{"formula": "BI3", "sg": "P63/m", "case": "at 2 GPa", "xc": "PET-OMat-S+D3(BJ) (machine-learned potential)", "V/N [Å^3/atom]": 32.3, "experimental value": "BI3 (P63/m) at ambient pressure: volume 38.96 Å³/atom (diffraction)"}
{"formula": "Os(0001) in contact with YF₃(111)", "xc": "r²SCAN+rVV10 with HSE06 band edges", "n-type Schottky barrier [eV]": 4.36}
{"formula": "CaPd4P3", "sg": "P4/mmm", "xc": "r²SCAN", "interband part of Im ε(ω) at a photon energy of 3 eV": 10, "interband part of Im ε(ω) at a photon energy of 5 eV": 6.2}
{"formula": "In₅LiS₄Se₄", "sg": "#111", "case": "uniaxial [110] strain of -1%", "xc": "r²SCAN", "remark": "doubtful", "harmonic average of the effective mass of holes over crystal directions [m₀]": 0.539}
{"formula": "amorphous Zr₀.₆₉Si₀.₂₆Hf₀.₀₅O₂", "xc": "r²SCAN+rVV10", "remark": "a learned potential made the glass", "harmonic cV at 500 K [kJ/(kg K)]": 0.582, "harmonic cV at 600 K [kJ/(kg K)]": 0.606}
{"formula": "titanium difluoride", "sg": "#225", "xc": "PBEsol", "magnetic moment per atom [μB per atom]": 0.67}
{"formula": "Rb3Au3Sb2", "sg": "R-3m", "case": "(0001) surface, ending in half a plane of Rb over Sb", "xc": "r²SCAN+rVV10", "direction-averaged surface stress (tensile positive) [N/m]": -0.2}
{"formula": "C₁₄H₁₆N₂", "sg": "#14", "xc": "r²SCAN+rVV10", "average electron effective mass [m₀]": 3.90}
{"formula": "Ba₃Fe₂O₉Rh", "sg": "#186", "xc": "r²SCAN+U", "depth of the opposite-spin VBM below the overall VBM [eV]": 0.37, "spin splitting between the conduction band edges [eV]": 2.32}
{"formula": "O₁₁Sn₄Sr₄", "sg": "#1", "xc": "r²SCAN", "E_above_hull [meV/atom]": 76, "cohesive energy (E_coh) [eV atom⁻¹]": 5.08, "density [g/cc]": 6.18, "ΔHf (incl. SOC) [eV atom⁻¹]": -2.365}
{"formula": "Sr4Ti3O10", "sg": "I4/mmm", "case": "-0.8% biaxial strain in the (110) plane", "xc": "HSE06", "calculated electronic band gap [eV]": 3.33, "experimental value": "Sr4Ti3O10 (I4/mmm): band gap 3.39 eV (film, 49.3 nm, in the basal plane, ellipsometry and reflectivity)"}
{"formula": "NaYAt4", "sg": "P2/m", "xc": "r²SCAN+rVV10", "E_above_hull [meV/atom]": 12, "density [g/cc]": 6.30, "ΔHf (incl. SOC) [eV atom⁻¹]": -1.159}
{"formula": "CsH₄RbSi₂", "sg": "#1", "xc": "DD-r²SCANH", "calculated electronic band gap [eV]": 3.98}
{"formula": "CsF₅K₂Rb₂", "sg": "#12", "xc": "r²SCAN", "lowest zone-centre optic mode frequency (negative when imaginary) [cm-1]": 47.89, "mean electronic dielectric constant ε∞": 2.066, "polarization-averaged long-wavelength refractive index": 1.438}
{"formula": "INaNiO₆", "sg": "#149", "case": "T/K = 300", "xc": "r²SCAN", "frequency below which phonons contribute 50% of κL in 100 nm grains [cm-1]": 97, "frequency below which phonons contribute 90% of κL in 100 nm grains [cm-1]": 248}
{"formula": "BaMo₀.₃₅W₀.₆₅O₄", "sg": "#88", "case": "configurationally random alloy", "xc": "r²SCAN", "alloy formation energy relative to the end members [meV/atom]": 0.1, "Ω (regular solution model) [eV per shared site]": 0.002, "density [g/cc]": 5.83, "volume in excess of the Vegard's law prediction [%]": 0.0}
{"formula": "GdLa₂Pb₉", "sg": "#164", "xc": "HISS", "density of states within about 0.4 eV of the Fermi energy [states/eV per atom]": 0.527, "DOS spin polarization near EF [%]": 1.99, "maximum local spin moment [μB]": 7.217, "alloy formation enthalpy from the Pm-3m parent compounds GdPb₃ and LaPb₃ [meV/atom]": -1.615}
{"formula": "B₆CNa", "sg": "#38", "xc": "PBEsol", "average electron effective mass [m₀]": 0.35}
{"formula": "gallium vanadate", "sg": "#12", "case": "vanadium-on-gallium antisite", "xc": "r²SCAN with HSE06 band edges", "trap level Et − Ev (2+/+) [eV]": 2.34, "trap depth Ec − Et (2+/+) [eV]": 1.37, "trap level Et − Ev (+/0) [eV]": 2.41, "trap depth Ec − Et (+/0) [eV]": 1.30, "trap level Et − Ev (0/−) [eV]": 2.91, "trap depth Ec − Et (0/−) [eV]": 0.80}
{"formula": "Cu₂F₆Y", "sg": "#12", "xc": "r²SCAN", "mean phonon frequency [cm-1]": 227, "Debye temperature from the mean phonon frequency [K]": 436, "largest gap in the vibrational density of states (VDOS) [cm-1]": 0, "zero-point vibrational energy [meV/atom]": 42.3, "constant-volume specific heat capacity at 298 K [kJ/(kg K)]": 0.604}
{"formula": "hexagonal C(0001) contact to tetragonal BaTiO₃(100)", "xc": "r²SCAN+rVV10 with HSE06 band edges", "remark": "this method failed a lab check: a barrier's change between two metals on one substrate", "n-type Schottky barrier [eV]": 2.61, "p-type Schottky barrier [eV]": 0.673}
{"formula": "Ga₂LaPd₅", "sg": "#71", "xc": "r²SCAN", "unscreened Drude plasma energy [eV]": 4.31, "minimum unscreened ħω_p over polarizations [eV]": 3.54, "lowest plasmon energy [eV]": 22.27, "plasmonic quality factor −ε1/ε2 at 633 nm": 0.06, "total solar absorptance of an opaque surface [%]": 40, "visible light transmission (VLT) through a 10 nm film [%]": 20}
{"formula": "ScAgO2", "sg": "P63/mmc", "case": "on the lattice of LuAgO2", "xc": "r²SCAN-L", "average electron effective mass [m₀]": 0.59}
{"formula": "Fe₂Mn₂Si₅V₂", "sg": "#72", "xc": "r²SCAN", "maximum local magnetic moment [μB]": 2.06, "μ0M [T]": 0.00, "absolute value of the spin polarization at EF [%]": 0.00, "ferromagnetic stabilization energy relative to the lowest competing magnetic order [meV per magnetic atom]": -23}